At the DFT (r2SCAN) level, GaIn3Pt2Sc2 in Cm, no. 8 shows a bandgap calculated with spin–orbit coupling (SOC) of 0.00 eV. At the DFT-PBEsol level, As2Ga2InN in Imm2, no. 44 shows a ΔE_f of -0.09 eV/atom. At the DFT (r2SCAN) level, germanium(II) oxide in P212121, no. 19 shows a mean phonon frequency ⟨ω⟩ for Ge atoms of 183 1/cm and a mean phonon frequency ⟨ω⟩ for O atoms of 396 1/cm. According to TASK, S3TaTl in Pnma, no. 62 (at the r²SCAN equilibrium geometry) has a calculated E_gap of 1.09 eV. When it is measured, the optical gap is 0.78 eV (at an unstated temperature).